r2SCAN meta-GGA predicts that C14 CaAl2 (space group P63/mmc) has a solar absorptance α$_s$ (flat surface) of 32 %, a −ε′/ε″ (250 nm) of 0.95, a power reflection coefficient at 250 nm of 59 % and a difference in reflectivity between polarization directions at a wavelength of 250 nm of 6 points.
r2SCAN meta-GGA predicts that Ba$_2$La$_2$Co$_4$O$_{11}$ (space group Cmmm) has a density ρ of 6.62 g/cm³, an energy relative to the most stable decomposition products of 33 meV/atom and a cohesive energy of 5.56 eV atom⁻¹.
GW (G₀W₀@LDA) predicts that InP has a theoretical bandgap of 1.24 eV. As measured, it has a band gap of 1.35 eV (sphalerite, at Γ).
r2SCAN meta-GGA predicts that MgMo$_2$O$_7$ (space group P2$_1$) has a V/N of 17.2 A^3/atom. Experiment gives MgMo2O7 (P21/c) a volume of 15.68 Å³/atom (diffraction).
DFT (PBE) predicts that SnSi5 (space group P2/m) has a theoretical bandgap of 0.00 eV.
PET-OMat-S (machine-learned potential) predicts that hexagonal Li$_3$P (space group P6$_3$/mmc) (-2% biaxial strain in the (0001) plane) has a lowest zone-center optical phonon frequency (negative if imaginary) of 131.0 cm⁻¹.
scattering in proportion to the density of states in r2SCAN with spin-orbit coupling predicts that α-GaGeTe (temperature: 600, doping: 20) has a thermoelectric power for 10²⁰ electrons/cm³ at 600 K assuming a relaxation time inversely proportional to the density of states of -17 uV/K and a thermopower at p = 10²⁰ cm⁻³ and T = 600 K with a scattering rate proportional to the density of states of 46 uV/K.
DFT (PBEsol) predicts that a (110)-oriented surface of TiNbSi$_4$ (space group F222) (6.2 Å film) has a near-Fermi-level density of states (DOS, window half-width ≈ 0.2 eV) of 0.634 states/eV per atom.
GLLB-SC predicts that wurtzite BP (space group P6$_3$mc) (+2% biaxial strain in the (0001) plane) has a theoretical lowest direct bandgap of 3.194 eV. In the lab, BP (F-43m) shows a smallest direct gap of 4.25 eV (film, photo- and electroreflectance).
revTPSS predicts that LiRuGa$_2$ (space group Fm-3m) has a theoretical bandgap of 0.00 eV.
r2SCAN+rVV10 predicts that Sr$_2$ZnP$_2$ (space group Pmmn) has a net magnetization of 0.00 μB per atom.
DFT (PBE) gives Ti2CSn MAX phase (space group P63/mmc) a near-Fermi-level density of states (DOS, window half-width ≈ 0.2 eV) of 0.473 states/eV per atom.
PET-OMat-S (machine-learned potential) predicts that Al4PAs3 (space group R3m) has a lowest zone-center optical phonon frequency (negative if imaginary) of 59.82 cm⁻¹, a mean phonon thermal conductivity κ$_{ph}$ at a temperature of 300 K of 47.76 W m-1 K-1, a lattice thermal conductivity κ$_⊥$ (normal to c) at room temperature of 54.26 W m-1 K-1 and an average κ$_L$ at room temperature (isotopically pure) of 47.76 W m-1 K-1.
PET-MAD-S 1.6 (machine-learned potential) predicts that In$_5$B$_3$N$_8$ (space group Cmm2) has a lowest zone-center optical phonon frequency (negative if imaginary) of -298.8 cm⁻¹.
DFT (PBE) predicts that LuNiSn (space group P-62m) has a density ρ of 10.09 g/cm³, an energy relative to the most stable decomposition products of -61 meV/atom, a cohesive energy of 4.67 eV atom⁻¹ and a DOS(E$_F$) of 0.44 per eV per atom.
DFT (PBEsol) predicts that WSiC$_2$ (space group P3m1) has a lowest zone-center optical phonon frequency (negative if imaginary) of 147.3 cm⁻¹.
r2SCAN+rVV10 predicts that NaCaSbTe$_3$ (space group Cm) has a net magnetization of 0.00 μB per atom.
r2SCAN+rVV10 predicts that α-SnS has an exfoliation energy (E$_{exf}$) of 31.2 meV/Å².
r2SCAN+rVV10 predicts that KSm$_2$Sb$_3$Se$_8$ (space group Pnma) (remark: 4f levels left out) has a theoretical min. direct gap of 0.65 eV.
r2SCAN, from the Fermi surface predicts that L12 Mn3Rh (space group Pm-3m) has a ⟨ħω_p⟩ of 3.83 eV.
r2SCAN meta-GGA predicts that Li$_4$NiFe$_3$O$_8$ (space group C2) has a net magnetization of 0.00 μB per atom.
r2SCAN meta-GGA predicts that hexagonal close-packed Lu (at 8 GPa) has a lowest zone-center optical phonon frequency (negative if imaginary) of 78.07 cm⁻¹, a phonon contribution to the basal-plane electrical resistivity at room temperature of 65.76 uOhm cm, a c-axis ρ$_e$-ph at room temperature of 28.43 uOhm cm, an electron-phonon mass enhancement parameter λ of 0.820 and an electron mean free path at room temperature of 2.175 nm. Experimentally, Lu (P63/mmc) at ambient pressure has a resistivity of 76.6 μΩ cm (in the basal plane, 295 K, handbook value), a resistivity of 34.7 μΩ cm (along c, 295 K, handbook value) and an electron–phonon coupling constant of 0.31.
DFT (PBEsol) gives LuPd2Sb (space group Fm-3m) a lowest zone-center optical phonon frequency (negative if imaginary) of 83.81 cm⁻¹.
r2SCAN meta-GGA predicts that RbBiSbF7 (space group P21) has a density ρ of 5.02 g/cm³, an energy relative to the most stable decomposition products of 38 meV/atom and a cohesive energy of 3.83 eV atom⁻¹.
LDA (VWN) gives a 2D sheet of SnMgO$_2$ a theoretical lowest direct bandgap of 3.089 eV.
r2SCAN+rVV10 gives K$_2$Cu$_3$S$_3$ (space group P6$_3$/mcm) a density ρ of 3.26 g/cm³, an energy relative to the most stable decomposition products of 72 meV/atom, a cohesive energy of 3.64 eV atom⁻¹ and a DOS(E$_F$) of 0.22 per eV per atom.
r2SCAN meta-GGA predicts that Rb$_2$Be$_3$(CN$_2$)$_4$ (space group C2) has a density ρ of 2.41 g/cm³ and a cohesive energy of 5.39 eV atom⁻¹.
optB86b-vdW predicts that Ru$_3$Rh (space group Pm-3m) has a formation energy from the elements of 0.08 eV atom⁻¹.
r2SCAN meta-GGA gives LaBC$_5$ (space group I4$_1$md) a density ρ of 4.71 g/cm³, an energy relative to the most stable decomposition products of 140 meV/atom, a cohesive energy of 7.02 eV atom⁻¹ and a DOS(E$_F$) of 0.15 per eV per atom.
DFT (PBE) gives KLaNb$_2$O$_6$ (space group P4/mmm) a V/N of 13.3 A^3/atom.
LAK predicts that the (110) surface of KH (space group Fm-3m) (11.9 Å film) has a surface EA of 0.60 eV.
r2SCAN+U predicts that CoMn$_2$ReO$_6$ (space group P1) has a density ρ of 6.79 g/cm³.